Simulation summary

[r²SCAN] LiNbO3-type ZnSnO3 (R3c): net moment = 0.00 μB/atom
[r²SCAN+rVV10] Fe₂LiO₆Ru (R3): energy of formation = -1.60 eV/atom
[GGA-PBEsol] AlLiO₆Te₂ (P3m1): net moment = 0.00 μB/atom
[r²SCAN] Al₄Be₄P₈Y (P-3m1): density = 2.61 g/cm³, energy above competing phases = 69 meV/atom, cohesive energy = 4.22 eV/atom, states at Fermi level = 0.15 per eV per atom
[GGA-PBE] MoN₂V (P6₃/mmc): net moment = 0.00 μB/atom
[r²SCAN+rVV10] AsCuSiZr (P4/nmm): density = 6.68 g/cm³, energy above competing phases = 4 meV/atom, cohesive energy = 5.19 eV/atom, states at Fermi level = 0.16 per eV per atom
[GGA-PBEsol] antifluorite Na₂Te, [110] axis strained uniaxially by -0.8%: theoretical smallest direct gap = 2.011 eV
[r²SCAN+D4] Br₂CdS₃Sb₂ (C2/m): energy of formation = -0.60 eV/atom
[GGA-PBEsol] perovskite-type BLuRh₃: volume = 14.0 Å³/atom; vs observed: volume 13.99 Å³/atom (diffraction)
[GGA-PBE] GeHg₂Te₄ (I-42m): volume = 36.0 Å³/atom
[GGA-PBEsol] Al₂Ta (P6/mmm) (remark: without LO-TO splitting): top optical phonon = 383 cm-1
[GGA-PBE] Mg3Ir (P63/mmc): volume = 18.8 Å³/atom; vs observed: volume 18.43 Å³/atom (diffraction)
[PBE+D3(BJ)] Hf₃S₅Te (R3), two-dimensional crystal, 2-layer slab: cleavage energy = 0.38 J/m2
[the RPA on the volume (on PBEsol's orbitals)] At₆BaTh (R-3): volume by the RPA = 50.83 Å³ per atom
[r²SCAN+rVV10] AgLiPo₂Rb₂ (P-4m2): energy of formation = -0.84 eV/atom
[GGA-PBEsol] NbRe₂ (I4/mmm): density = 16.60 g/cm³, mean distance to the nearest neighbour = 2.721 Å, lattice constant a = 3.150 Å, lattice constant c = 9.387 Å, mean distance from the Re site to its 8 nearest neighbours = 2.722 Å
[GGA-PBE] AgAlS₄Si (I-4): volume = 22.6 Å³/atom
[WC] Zr2TiN3 (P-3m1): density of states within about 0.2 eV of the Fermi level = 0.339 states/eV per atom
[r²SCAN+rVV10] CuMn₂Te₄Tl (Imm2): density = 7.04 g/cm³, energy above competing phases = 101 meV/atom, cohesive energy = 3.21 eV/atom, states at Fermi level = 0.32 per eV per atom
[GGA-PBE] AlCTi₃ (Pm-3m): shear modulus = 102 GPa, Young's modulus = 251 GPa; vs observed: shear modulus 83.4 GPa (powder), Young's modulus 208.9 GPa (powder)
[GGA-PBEsol] Pb₂Te₃Zn (P-3m1): theoretical band gap = 0.00 eV
[GGA-PBE] SrAlGeH (P3m1), +2% biaxial strain in the (0001) plane: volume = 20.3 Å³/atom
[r²SCAN+rVV10] SrTe₄Y₂ (P2/m): Fröhlich coupling α of the electrons = 1.24, binding of the electrons' large polaron = 27.8 meV, Fröhlich coupling α of the holes = 1.25, binding of the holes' large polaron = 27.6 meV, mean energy of the longitudinal polar phonons = 22 meV, static permittivity behind the polarons = 13.5
[HSE06] AlAsInP (P3m1), (11-20) slab, thickness t = 4.1 Å: theoretical band gap = 2.75 eV